tetragonal AgCNH2S2 in I-42d, tetragonal, conduction electrons by r2SCAN+SOC → Seebeck coefficient at 300 K (doping 1e+18 per cm³) -514 μV/K, Seebeck coefficient at 300 K (doping 1e+19 per cm³) -318 μV/K, Seebeck coefficient at 300 K (doping 1e+20 per cm³) -140 μV/K, Seebeck coefficient at 300 K (doping 1e+21 per cm³) -32 μV/K
La2YMg in I4/mmm by r2SCAN meta-GGA (remark: metallic, and in good metals electrons carry most of the heat) → bulk over shear modulus 1.43, longitudinal sound speed 3.52 km/s, transverse sound speed 2.12 km/s, mean sound speed 2.34 km/s, Debye temperature 216 K, minimum lattice thermal conductivity 0.41 W/(m K)
rhombohedral PaHTeSe in R3m, rhombohedral by r2SCAN+rVV10 shifted to the HSE06 gap → refractive index at 589 nm (across c) 4.59, refractive index at 589 nm (along c) 4.06
monoclinic niobium diarsenide in C2/m, monoclinic, +1.5% biaxial (001) strain at constant perpendicular cell length by r2SCANh+SOC (remark: doubtful) → calculated band gap 0.16 eV [measured: unstrained NbAs2 (C2/m): band gap 0 eV (a metal, no gap)]
orthorhombic LiSrBi(100) surface in Pnma, orthorhombic, terminated by half a layer of Sr, with Li, Bi, Bi, Li, 2 Sr and Li beneath, from the bulk band edges by HSE06 hybrid DFT → surface electron affinity 0.76 eV
Nb3Te4 in P63/m by r2SCAN+rVV10 → states at the Fermi level per eV per atom of its element (Nb 4d) 0.80, states at the Fermi level per eV per atom of its element (Te 5s) 0.006, states at the Fermi level per eV per atom of its element (Te 5p) 0.21
orthorhombic Ta3Pb3C4Ge2 in Pmm2, orthorhombic by HSE06 hybrid DFT → calculated band gap 0.00 eV
ScTiNb2C3N in P21/m by r2SCAN meta-GGA → shear modulus 201 GPa, Young's modulus 483 GPa
triclinic Ba2Cu2Te4O11Br2 in P-1, triclinic by HSE06 hybrid DFT → sizes of the largest moments within atomic spheres (Cu) 0.75 μB
monoclinic C6H7NO3 in P21/m, monoclinic by r2SCAN+rVV10 → elastic constant (C44) 3.9 GPa, elastic constant (C55) 14.8 GPa, elastic constant (C66) 3.8 GPa, elastic constant (C15) -3.3 GPa, elastic constant (C25) 3.5 GPa, elastic constant (C35) -14.6 GPa
orthorhombic TaNbF8 in Cmmm, orthorhombic by MS0 (remark: doubtful: it includes the strain energy of another functional's geometry) → formation energy -2.91 eV/atom
tetragonal CaMg14FeO16 in P4/mmm, tetragonal by r2SCAN+U → nearest neighbours (Mg–O) 2.02 Å, nearest neighbours (Ca–O) 2.13 Å, nearest neighbours (Fe–O) 2.13 Å
CaLaCuGa in F-43m by r2SCAN meta-GGA → elastic constant (C11) 71.9 GPa, elastic constant (C12) 40.1 GPa, elastic constant (C44) 32.8 GPa
hexagonal ZnPbTi4N2 in P-6m2, hexagonal by r2SCAN+rVV10 → volume 13.9 Å³/atom
rhombohedral Ca6Ti3Ta5N14 in R-3m, rhombohedral by r2SCAN meta-GGA → contrast of the reflectance between polarisations at 555 nm 20 points
Heusler MgNi2In in Fm-3m, cubic by r2SCAN meta-GGA → shear modulus 43.7 GPa, Young's modulus 117 GPa, Poisson ratio 0.34, density 7.44 g/cm³, hydrostatic bulk modulus 122 GPa, universal anisotropy index 5.1